DFT results

DFT-r2SCAN predicts that Ni$_3$Sn$_2$Se$_2$ (R-3m, #166) has a K$_0$ of 77 GPa.

DFT-r2SCAN predicts that La2Ge (P-62m) has a K$_0$ of 48 GPa.

DFT-r2SCAN predicts that TbNiIn (P-62m, #189) has a K$_0$ of 93 GPa.

DFT-r2SCAN predicts that CdAl$_4$Sb$_4$S (I-4, #82) has a K$_0$ of 54 GPa.

SevenNet-0 (machine-learned potential) gives Pd$_9$Al$_2$Cd (P-3m1, #164) a K$_0$ of 156 GPa.

PET-OMat, Reuss's bound at 300 K, on a structure that the potential relaxed and DFT didn't predicts that Re$_2$C (P6$_3$/mmc, #194) has a K$_0$ of 369 GPa. In experiments on Re2C (P63/mmc), the bulk modulus is 375 GPa (single crystal, single-crystal XRD under compression).

BEEF-vdW gives CuSiO$_3$·H$_2$O dioptase a K$_0$ of 85 GPa.

DFT-r2SCAN predicts that KHgSb (P63/mmc) has a K$_0$ of 24 GPa.

DFT-r2SCAN predicts that Lu2CoGa8 (P4/mmm) has a K$_0$ of 90 GPa.

r²SCAN+rVV10 predicts that La$_6$SnP$_4$ (Cmcm, #63) has a K$_0$ of 64 GPa.

r²SCAN+rVV10 predicts that Ga2Al7As9 (P3m1) has a K$_0$ of 77 GPa.

PET-OMAD-S (machine-learned potential) predicts that Ta2ZrTiSi4 (Pm) has a K$_0$ of 165 GPa.

DFT-r2SCAN gives maldonite (Au$_2$Bi) a K$_0$ of 111 GPa.

DFT-PBEsol predicts that Ga$_2$Al$_3$P$_2$Sb$_3$ (R3m, #160) has a K$_0$ of 63 GPa.

PET-OMat-S (machine-learned potential) gives NbIrNi4 (F-43m) a K$_0$ of 236 GPa.

DFT-r2SCAN gives C15 GdAl$_2$ a K$_0$ of 82 GPa. Measurements on it find a bulk modulus of 80 GPa.

SevenNet-0 (machine-learned potential) gives Ga$_5$P$_4$Sb (Cm, #8) a K$_0$ of 68 GPa.

DFT-r2SCAN predicts that Mg4PdAg3 (P4/mmm) has a K$_0$ of 77 GPa.

DFT-r2SCAN gives CaPt$_3$Cu$_2$ (P6/mmm, #191) a K$_0$ of 157 GPa.

DFT-r2SCAN predicts that Sc$_3$PdCu$_2$ (P-3m1, #164) has a K$_0$ of 104 GPa.

r²SCAN+rVV10 predicts that ScCuIn$_2$ (I4/mmm, #139) has a K$_0$ of 85 GPa.

r²SCAN+rVV10 predicts that CuTe2I (P21/c) has a K$_0$ of 21 GPa.

DFT-r2SCAN predicts that ScFe$_4$Ga$_8$ (I4/mmm, #139) has a K$_0$ of 106 GPa.

optB88-vdW predicts that CaTlO$_3$ (Pm-3m, #221) has a K$_0$ of 93 GPa.